Simulation summary

With r2SCAN+U shifted to the HSE06 gap, we obtain for F7 K2 W1 [C2/c, #15] a computed absorption onset relative to the band gap of 3.73 eV, a direct absorption onset at α = 10 μm⁻¹ of 6.00 eV, a direct absorption coefficient at 589 nm of 0.33 per μm and an ideal PCE at 0.5 μm absorber thickness (direct transitions only) of 1.8 %.

With r2SCAN, we obtain for monoclinic wolframite-type copper tungstate a B/G ratio of 2.44, a P-wave velocity V_P of 5.32 km s⁻¹, a shear wave velocity of 2.74 km s⁻¹, an average acoustic velocity of 3.07 km s⁻¹, a Debye temperature θ_D of 413 K and a minimal lattice thermal conductivity (k_min) of 1.2 W/m·K.

With derived from AMSET without the carriers' screening of phonons (r2SCAN's bands fitted to HSE06's, with spin-orbit coupling), and from the phonons' Boltzmann equation (r2SCAN+rVV10), we obtain for La1 Se2 Tl1 [R-3m, #166] a peak n-type ZT at 600 K with the lattice thermal conductivity scaled from 300 K of 0.58.

Calculations on Cu1 Pt1 Sb1 Se3 [P2_12_12_1, #19] with r2SCAN yield a computed minimum direct band gap with spin-orbit coupling of 0.51 eV.

Calculations on Al on P's site in Ca3Al2P4 [C2/c] (site 8f at 0.11 0.33 0.48) with HSE06 (remark: further charges may be stable) yield a (+1/0) level relative to the valence band maximum of 0.64 eV, a (+1/0) level's depth below the conduction band minimum of 1.29 eV, a (0/−1) level relative to the valence band maximum of 0.98 eV, a (0/−1) level's depth below the conduction band minimum of 0.95 eV, a (−1/−2) level relative to the valence band maximum of 1.52 eV and a (−1/−2) level's depth below the conduction band minimum of 0.41 eV.

With r2SCAN+D3(BJ), we obtain for Mo3 Se7 Te1 Ti1 [P1, #1] a density of states within about 0.4 eV of the Fermi energy of 0.368 states/eV per atom.

With rev-vdW-DF2, we obtain for hexagonal vanadium disilicide a ΔE_f of -0.46 eV per atom. In experiments on it, the formation enthalpy is -122.2 kJ/mol (hexagonal, 298 K).

Calculations on Co2 Ge4 La3 [C2/m, #12] with r2SCAN yield a N(E_F) of 0.52 per eV per atom.

With r2SCAN+rVV10, we obtain for Bi1 La1 Se1 [I4/mmm, #139] a stiffness coefficient c11 of 126 GPa, a stiffness coefficient c12 of 61.2 GPa, a stiffness coefficient c13 of 23.8 GPa, a stiffness coefficient c33 of 117 GPa, a stiffness coefficient c44 of 28.7 GPa and a stiffness coefficient c66 of 65.9 GPa.

With HSE06 + spin-orbit coupling, we obtain for holes in Sr3(BO3)As [P63/mmc] a maximum PF/τ at room temperature of 28 ×10¹⁰ W/(m K² s) and a maximum PF/τ at 600 K of 37 ×10¹⁰ W/(m K² s).

With r2SCAN, we obtain for Mo1 V6 W5 [Immm, #71] a stiffness coefficient c44 of 43.9 GPa, a stiffness coefficient c55 of 100 GPa and a stiffness coefficient c66 of 43.5 GPa.

Calculations on MgCuO2 [Cmme] (-3% uniaxial strain along [010]) with HSE06 (remark: without LO-TO splitting) yield an ω_max(Γ) of 630 cm⁻¹.

With MACE-MPA-0 (machine-learned potential), we obtain for As2 B5 N3 [Cm, #8] ((001) in-plane biaxial strain of -2%) (remark: doubtful: it relaxed to a cell whose proportions differ from the given one's by over 8%) an E_strained − E_unstrained of 6.798 meV per atom and an average in-plane normal stress (+ tensile, − compressive) of -6.119 GPa.

With r2SCAN + spin-orbit coupling, we obtain for Mg5Pd10Si16 [F-43m] (remark: The undoped crystal's own electrons and holes change the coefficient by 10 μV/K or more up to 10²¹ per cm³ at 300 K, up to 10²¹ at 600 K and up to 10²¹ at 900 K, and the second set's often at heavier doping and lower temperature too. Those values, of which some even have their sign reversed, hang on the overlap, and on giving electrons and holes the same relaxation time. HSE06 gives these bands no gap) an intrinsic Seebeck coefficient at room temperature with DOS scattering of -4 μV/K, an intrinsic Seebeck coefficient at 600 K with DOS scattering of -15 μV/K and an intrinsic Seebeck coefficient at 900 K with DOS scattering of 9 μV/K.

With r2SCAN, we obtain for Eu1 F7 Zr1 [P2_1, #4] a zirconium electric field gradient (V_zz) of 2.04 ×10²¹ V/m², an EFG asymmetry (Zr) of 0.71, a Zr quadrupolar coupling constant C_Q (absolute value) of 8.68 MHz and a highest zero-field quadrupole resonance frequency of the Zr nuclei of 2.41 MHz.

Calculations on Ge1 Pt1 Sr2 [R3m, #160] with LDA (remark: doubtful) yield a Fermi-surface average of v_F of 3.250 10⁵ m/s.

Calculations on CuGaTiTe3 [P21/m] with r2SCAN+rVV10 yield a real part ε_1 of the complex permittivity for 633 nm light of 10 and an ε″(633 nm) of 22.

Calculations on interstitial H in Hg1 S2 Zn1 [P-4m2, #115] with r2SCAN with HSE06 band edges yield a (+1/0) level relative to the valence band maximum of 1.53 eV and a (+1/0) level's depth below the conduction band minimum of 0.01 eV.

With r2SCAN+rVV10, we obtain for cubic C (100) on top of Pd (100) (remark: this method missed its lab check) an out-of-plane ε_∞ of the film of 5.82.

Calculations on the (100) surface plane of Ag3 Nb1 S4 [P-43m, #215] with r2SCAN yield a surface ionization potential of 4.68 eV.

With r2SCAN, we obtain for L12 TaCo3 [Pm-3m, #221] a crystal density of 12.56 g/cm³, an atomisation energy per atom of 5.57 eV per atom and a density of states at the Fermi level of 0.67 per eV per atom. In experiments on it, the density is 12.25 g/cm³ (α, Cu3Au type, X-ray density, metastable phase, X-ray diffraction).

With a hybrid's calculation of manganese's light (HSE06 ΔSCF on r2SCAN+U's structure, scaled to measurement), we obtain for orthorhombic potassium calcium fluoride [Pnma, #62] an E_em(Mn²⁺) of 2.22 eV.

Calculations on Cu1 I4 Ni1 [C2, #5] with HSE06 yield a computed electronic band gap of 1.01 eV.

With r2SCAN+U, we obtain for Mn2 Nd5 O12 [C2/m, #12] a ΔE_f of -3.09 eV per atom.

Calculations on In3 Pu2 Te6 U1 [C2/m, #12] with r2SCAN+rVV10 yield a first-neighbor distance r(Pu–Te) of 3.15 angstrom, a first-neighbor distance r(U–Te) of 3.15 angstrom and a first-neighbor distance r(In–Te) of 3.39 angstrom.

With r2SCAN+rVV10, we obtain for La2 Se5 Zr1 [Pnma, #62] (T/K = 300) a median heat-carrier MFP of 18 nm, a median group speed of heat-conducting phonon modes of 2.1 km s⁻¹ and a median phonon scattering time for heat-carrying modes of 7.2 ps.

Calculations on Mo1 Ta2 Zr1 [Immm, #71] with r2SCAN yield a reflectance at a wavelength of 450 nm of 50 %, a reflectance at a wavelength of 550 nm of 51 %, a reflectance at a wavelength of 633 nm of 57 % and a reflectance at a wavelength of 650 nm of 57 %.

With HSE06, we obtain for a N-on-O antisite in glassy Hf18.18N18.18O45.45Si18.18 (arithmetic mean over sites) (remark: this method missed its lab check in oxides; a learned potential made the glass) an ε_vert(0→-1) − E_VBM of 2.64 eV and an unrelaxed charge transition level, energy below E_CBM, 0 → -1 in the 0 geometry of 1.78 eV.

With r2SCAN+rVV10, we obtain for amorphous As13Se56S31 (remark: a learned potential made the glass; this method failed its lab check; its conductivities tend to be low) an Allen–Feldman thermal conductivity κ_AF at T = 600 K of 0.134 W/m·K.

With r2SCAN+rVV10, we obtain for In2 S2 Te2 Zn1 [P1, #1] a V/N of 28.5 Å³/atom.

With r2SCAN+U, we obtain for F6 Ni1 Rb4 [R-3c, #167] a net magnetic moment μ of 0.18 μ_B/atom.

Calculations on Al3 As2 Ga2 P3 [R3m, #160] ((0001) in-plane biaxial strain of -0.5%) with PBEsol yield a low-frequency dielectric constant of 11.9.